Simulation summary

1. MnPd2 (space group Cmcm): DFT (PBEsol) (remark: not the ground state) longitudinal acoustic velocity (polycrystalline average) 4.645 km s⁻¹, transverse sound velocity v_t of the polycrystalline aggregate 2.031 km s⁻¹, Debye temperature from elastic constants 280.4 K
2. Zr2Zn (space group Cmcm, No. 63): DFT (r2SCAN) elastic tensor component C44 21.6 GPa, elastic tensor component C55 48.2 GPa, elastic tensor component C66 59.2 GPa
3. SrCu2SiS4 (space group I-42m): DFT (r2SCAN) minimum Si–S interatomic distance 2.13 angstrom, minimum Cu–S interatomic distance 2.38 angstrom, minimum Sr–S interatomic distance 2.96 angstrom
4. LuSn2 (space group Cmcm): r²SCAN+SOC mean atomic volume 25 A^3/atom
5. α-Al(100) on orthorhombic Sr2Sn(001): r²SCAN+rVV10 closest atomic contact across the interface 3.04 angstrom, interface dipole 1.76 eV
6. Au: vdW-DF3-opt2 mean atomic volume 17 A^3/atom; vs observed: volume 16.96 Å³/atom (diffraction)
7. Sr(SCN)2 (space group C2/c, No. 15), S on the N site (S_N), chemical potentials set by the host's decomposition products: r²SCAN with HSE06 band edges midgap formation energy 2.06 eV
8. monoclinic Ni3Sn4(100) deposited on tetragonal CaMoO4(101): r²SCAN+rVV10 with HSE06 band edges (remark: this method failed a lab check: a barrier's change between two metals on one substrate) n-type Schottky barrier height 1.04 eV, p-type Schottky barrier height 3.78 eV
9. PtGe2Te2S2 (space group C2/m, No. 12), at T = 300 K: r²SCAN+rVV10 lattice thermal conductivity along the a axis 13 W m⁻¹ K⁻¹, κ_L along b 18 W m⁻¹ K⁻¹, lattice thermal conductivity along the c axis 4.1 W m⁻¹ K⁻¹
10. Ba2CaF6 (space group Immm, No. 71), missing F atom (V_F), 4h site at (0, 0.28, 0.5): DD-RSH-CAM (remark: further charges may be stable) trap level E_t − E_v (0/+) 10.15 eV, trap depth E_c − E_t (0/+) 2.20 eV, trap level E_t − E_v (-/0) 11.08 eV, trap depth E_c − E_t (-/0) 1.27 eV
11. Ti3Ir4Zn (space group Pmma, No. 51): DFT (r2SCAN) spectral reflectance R(λ) at 450 nm 53 %, spectral reflectance R(λ) at 550 nm 53 %, spectral reflectance R(λ) at 633 nm 52 %, spectral reflectance R(λ) at 650 nm 52 %
12. K3Ce3PuS8 (space group R-3m, No. 166): r²SCAN+rVV10 potassium 3p occupation number per atom 6.0, DOS-weighted average of E − E_F over occupied K 3p states -13.99 eV, cerium 5d occupation number per atom 1.8, cerium 4f occupation number per atom 1.1, DOS-weighted average of E − E_F over occupied Ce 4f states -0.60 eV, plutonium 6d occupation number per atom 2.1
13. InAl3As4 (space group P-43m, No. 215), substitutional O impurity at the As site (O_As): hybrid DFT (HSE06) trap level E_t − E_v (-/+) 1.12 eV, trap depth E_c − E_t (-/+) 1.06 eV
14. Sr3Sc(BO3)3 (space group R-3): DFT (r2SCAN) Fröhlich coupling constant α for holes 11.4, averaged LO-phonon energy E_LO 59 meV
15. Hf3MoSi2 (space group Cmmm): hybrid DFT (HSE06) mean atomic volume 17 A^3/atom
16. KSc4B6O2 (space group P-3m1): DFT (r2SCAN) bulk modulus B_0 157 GPa
17. PtAg5 (space group P-6m2): LDA (VWN) near-Fermi-level density of states (DOS, window half-width ≈ 0.2 eV) 0.336 states/eV per atom
18. HgSnS (space group P21/m, No. 11), p-type conduction: HSE06 + SOC highest power factor normalised by the relaxation time at 300 K 9.0 ×10¹⁰ W/(m K² s), highest power factor normalised by the relaxation time at 600 K 20 ×10¹⁰ W/(m K² s), highest power factor normalised by the relaxation time at 900 K 26 ×10¹⁰ W/(m K² s)
19. Cs5AgO2Te (space group P4/mmm, No. 123): MACE-MPA-0 (machine-learned potential) (remark: without LO-TO splitting) maximum zone-center phonon frequency (no LO-TO splitting) 480 1/cm
20. CaTiF5 (space group C2/c, No. 15): r²SCAN+U ∂E_g/∂p -8.7 meV/GPa, calculated band-gap deformation potential dE_g/d ln V 0.68 eV, calculated dE_g^dir/d ln V 0.68 eV, fractional change in magnetic moment per fractional change in volume 0.05, hydrostatic bulk modulus 77.3 GPa
21. SiGeO4 (space group Cc, No. 9): DFT (r2SCAN) a-axis lattice constant 4.992 angstrom, lattice constant b 8.867 angstrom, cell parameter along the c axis 8.413 angstrom, density ρ 2.938 g cm⁻³, lattice angle β of the conventional cell 90.06 degrees, shortest center-to-vertex distance in the Si coordination polyhedron 1.618 angstrom
22. Zr3Ru4In (space group Im-3m, No. 229): r²SCAN, for its lowest face surface energy 2.22 J m⁻², work function Φ 4.41 eV
23. Rb3Y3NpSe8 (space group R-3m, No. 166): r²SCAN+rVV10 calculated minimum direct energy gap 1.57 eV, calculated SOC-corrected band gap 1.26 eV
24. Fr2BiF6 (space group P-3m1, No. 164): DFT (r2SCAN) mean atoms-in-molecules (AIM) basin volume for Fr 38.5 Å^3, mean atoms-in-molecules (AIM) basin volume for Bi 14.7 Å^3, mean atoms-in-molecules (AIM) basin volume for F 17.1 Å^3
25. heidornite (Na2Ca3B5O8(SO4)2(OH)2Cl), Cl on the O site (Cl_O), 8f site at (0.22, 0.03, 0.39): r²SCAN with HSE06 band edges trap level E_t − E_v (-/+) 4.64 eV, trap depth E_c − E_t (-/+) 2.87 eV
26. La2Pd4AlSn3 (space group P-4m2, No. 115): DFT (r2SCAN) density ρ 8.20 g cm⁻³
27. Ta5W (space group P4/mmm, No. 123): DFT (r2SCAN) softest optical mode frequency at q = 0 (negative if unstable) 53.03 1/cm
28. NdPd3S4 (space group Pm-3n): DFT (r2SCAN) (remark: metallic, and in good metals electrons carry most of the heat) Pugh's ductility index (B/G) 3.30, compressional wave velocity 4.95 km s⁻¹, shear-wave speed c_s 2.30 km s⁻¹, v_m 2.59 km s⁻¹, Debye temperature (Θ_D) 288 K, minimum lattice thermal conductivity κ_min 0.74 W m⁻¹ K⁻¹
29. HgCoCl4 (space group P-42c, No. 112): r²SCAN+U+rVV10 formation energy -0.8 eV atom⁻¹
30. K4Np3HfS8 (space group R-3m): r²SCAN+rVV10 maximum integrated spin magnetization within an atomic sphere 3.66 μB
31. Y3As2Bi (space group P-3m1, No. 164), ordered, space group P3m1, 17% unlike pairs: DFT (r2SCAN) density ρ 6.462 g cm⁻³, avg. NN distance r_NN 2.965 angstrom, a-axis lattice constant 4.209 angstrom, cell parameter along the c axis 20.95 angstrom
32. SrAuAl (space group P-6m2, No. 187): DFT (r2SCAN) formation energy -0.6 eV atom⁻¹